Simulation summary

1. Ca5Sn2Sb6 [Pbam]: r²SCAN+rVV10 centroid of the occupied Sb 5p PDOS (E_VBM = 0) -2.35 eV
2. Ba6PdSe5 [C2/m], at 300 K: r²SCAN+rVV10 phonon frequency below which 50% of the heat is carried for a grain size of 100 nm 52 cm-1, phonon frequency below which 90% of the heat is carried for a grain size of 100 nm 95 cm-1
3. SrGe(PO4)2 [C2/m]: HSE06 volume per atom 12.3 A^3/atom; vs measured: SrGe(PO4)2 (C2/c): volume = 12.17 Å³/atom (293 K, diffraction)
4. In2BiS4 [Imma], +3% uniaxial strain along [010]: r2SCAN volume per atom 26.0 A^3/atom
5. NaPO3 [P-1], lithium at an interstitial site, in the growth that favours it most: r²SCAN with HSE06 band edges (remark: further charges may be stable) formation energy in the +1 charge state with the Fermi level at the valence band maximum -2.94 eV
6. BaCaO2 [Pnma], O vacancy, site 4c at 0.16 0.25 0.75: r²SCAN with HSE06 band edges (remark: further charges may be stable) FWHM at 300 K of the luminescence from hole capture by a centre of charge +1 0.52 eV
7. LuCuSi [P6_3mc], +1% biaxial strain in the (0001) plane: PBEsol lowest optical phonon frequency at Γ (imaginary shown as negative) 106.2 cm-1
8. CrMoO3 [R-3]: r²SCAN+U Cr RMS displacement per axis at 298 K 0.054 Å, Mo RMS displacement per axis at 298 K 0.054 Å, O RMS displacement per axis at 298 K 0.066 Å
9. CsCrCl3 [C2/c]: r²SCAN+U+rVV10 rms displacement of Cs along the a axis at 298 K 0.150 Å, u_rms(Cs) along b at 298 K 0.147 Å, root-mean-square displacement of cesium along the c axis at 298 K 0.194 Å, rms displacement of Cr along the a axis at 298 K 0.135 Å, u_rms(Cr) along b at 298 K 0.132 Å, root-mean-square displacement of chromium along the c axis at 298 K 0.128 Å
10. CsIOF4 [Pnma]: r2SCAN Pugh's ratio B/G 2.11, longitudinal speed of sound 2.32 km/s, shear wave velocity 1.25 km/s, Debye-averaged speed of sound 1.40 km/s, Debye temperature (ΘD) 152 K, glass limit of κ_lat 0.36 W/mK
11. MgZrZn [P4/nmm]: BLYP volume per atom 20.3 A^3/atom
12. YSc3Ir4 [P4/mmm]: r2SCAN average net Bader charge per Y atom 1.66 e, average net Bader charge per Sc atom 1.64 e, average net Bader charge per Ir atom -1.64 e
13. AuSn5Sb4 [I4/mmm], (100) surface, 6.4 Å film: optB88-vdW (remark: doubtful) electronic DOS in a window of about ±0.2 eV centered on the Fermi energy 0.472 states/eV per atom
14. Ra2Lu(BO3)2Cl [P2_1/m]: r2SCAN closest B–O contact distance 1.36 Å, closest Lu–O contact distance 2.21 Å, closest Ra–O contact distance 2.72 Å, closest Ra–Cl contact distance 3.19 Å
15. Hg3AsS4Br [P6_3mc]: r2SCAN rate of change of the top mode's frequency with pressure 2.4 cm-1/GPa, mode Grüneisen parameter of the highest-frequency phonon 0.13, γ_min for phonon modes with ω ≥ 50 cm-1 0.12, incompressibility 21 GPa
16. full-Heusler Fe2TiGe, temperature: 300: r²SCAN+rVV10 r2SCAN Boltzmann-transport lattice thermal conductivity κl along the best-conducting direction at 300 K 46.36 W/mK, isotopically pure average lattice thermal conductivity at 300 K (r2SCAN, BTE) 59.41 W/mK, relative weight of four-phonon processes in the scattering of heat-conducting phonons at 300 K (r2SCAN Boltzmann transport) 8.8 %, cutoff MFP giving half of the total lattice thermal conductivity at 300 K by the BTE with the r2SCAN meta-GGA 41.2 nm, lattice contribution to the thermal conductivity along a at 300 K (Boltzmann transport, r2SCAN functional) 46.36 W/mK, phonon thermal conductivity along b at 300 K from r²SCAN Boltzmann transport calculations 46.36 W/mK
17. FeCoSb [F-43m]: r2SCAN K0 144 GPa
18. C24H24F6PS16 [P-1]: r²SCAN+rVV10 plasma energy ħω_p 0.83 eV, root-mean-square Fermi velocity 2.35 ×10⁵ m/s, ρλ 174 ×10⁻¹⁶ Ω m², smallest principal plasma frequency 0.01 eV, max. plasma freq. 1.18 eV, resistivity–mean free path product along the best axis 92.9 ×10⁻¹⁶ Ω m²
19. Sc3Zr2In [Pmc2_1]: r2SCAN C44 28.8 GPa, C55 43.3 GPa, C66 43.2 GPa
20. CsRb2SrBr5 [Immm]: r²SCAN+rVV10 electron m* (∥ a) 0.40 m0, effective electron mass in the c direction 0.41 m0, effective electron mass in the b direction 0.44 m0
21. L21 Co2TaAl: r²SCAN with spin–orbit coupling Co orbital magnetic moment (spin quantization axis along a) 0.047 μ_B, Ta orbital magnetic moment (spin quantization axis along a) 0.006 μ_B, Al orbital magnetic moment (spin quantization axis along a) -0.003 μ_B
22. BaCrO4 [I4_1/a]: r2SCAN ab-plane hole mass 3.1 m0, hole mass parallel to the c-axis 4.2 m0
23. Mg3Y3Ir2Au, (10-10) surface slab, about 13 Å thick (on the ordered crystal's own axes), with Sc for the outermost Y: HSE12s calculated energy band gap 0.00 eV
24. LaSeF [P6_3/mmc], selenium-site vacancy: r²SCAN with HSE06 band edges (remark: further charges may be stable) number of unpaired electrons per defect of charge +2 0.00, number of unpaired electrons per defect of charge +1 1